Simulation summary

crystal & space group & case & lab value & functional & remark & computed electronic band gap [eV] \\
\hline
Zn$_{3}$N$_{2}$ (trizinc dinitride) & R$\bar{3}$c & - & Zn3N2 (cubic, Ia-3): band gap = 1.23 eV (film) & HSE06 & doubtful & 1.04 \\
BaZn$_{2}$(PO$_{4}$)$_{2}$ & P2$_{1}$/c & - & - & HSE06 & - & 6.12 \\
Y$_{6}$CmO$_{12}$ & R$\bar{3}$ & - & - & HSE06 & - & 1.83 \\
Ba$_{2}$PdPtAu$_{6}$ & C2/m & - & - & r2SCAN & - & 0.00 \\
Ca$_{2}$AgO$_{6}$I & R3 & +4.5% strain along the [1$\bar{1}$00] axis, no transverse cell relaxation & - & evGW0@r2SCAN & - & 3.71 \\
MnCr$_{2}$O$_{8}$ & Pnnm & - & - & r2SCAN+U & - & 1.93 \\
Sr$_{2}$PtAgIn$_{4}$ & Amm2 & - & - & r2SCAN & - & 0.00 \\
Cu2Zn0.667Mg0.333SiSe4 & Pmn21 & random alloy & - & HSE06 & - & 1.78 \\
K2SeI4 & I4/mmm & - & - & optB88-vdW & - & 1.23 \\
CoAt$_{2}$ & I$\bar{4}$2d & - & - & HSE06 & - & 2.77 \\
K2LiRuF6 & I4/mmm & - & - & HSE06 & - & 2.63 \\
TlCu$_{2}$TcCl$_{8}$ & P$\bar{1}$ & - & - & HSE06 & - & 0.96 \\
Rb$_{2}$GaScO$_{4}$ & P2/m & - & - & DD-PBE0 & - & 5.53 \\
Sr$_{0.5}$Ca$_{0.5}$MoO$_{4}$ & I4$_{1}$/a & random alloy & - & HSE06 & - & 5.06 \\
Pd$_{3}$MgCu$_{2}$ & P$\bar{3}$m1 & - & - & HSEsol+SOC & - & 0.00 \\
BaSrPtBr & P2$_{1}$/m & in the BaSrPtI lattice & - & optB88-vdW & - & 0.00 \\
AgTlMnTe$_{2}$ & F222 & external pressure of 2 GPa & - & evGW0@r2SCAN & - & 1.39 \\
BaCdAg$_{2}$Zn & F222 & - & - & r2SCAN & - & 0.00 \\
rock-salt magnesium selenide & Fm$\bar{3}$m & - & MgSe (zinc blende, F-43m): band gap = 4.05 eV (300 K) & mTASK & - & 4.36 \\
LaAuZn & P$\bar{6}$m2 & - & - & HSE06 & - & 0.00 \\
tetragonal lanthanum orthovanadate & I4$_{1}$/amd & - & LaVO4 (monoclinic monazite, P21/c): band gap = 3.5 eV (powder) & HSE06 & - & 4.58 \\
C$_{10}$H$_{17}$NO$_{3}$S & P$\bar{1}$ & - & - & HSE06 & - & 5.16 \\
WZrSiGe$_{3}$ & C2 & - & - & r2SCAN & - & 0.00 \\
KHg$_{2}$AlS$_{4}$ & I222 & external pressure of 1 GPa & - & HSE06 & - & 2.56 \\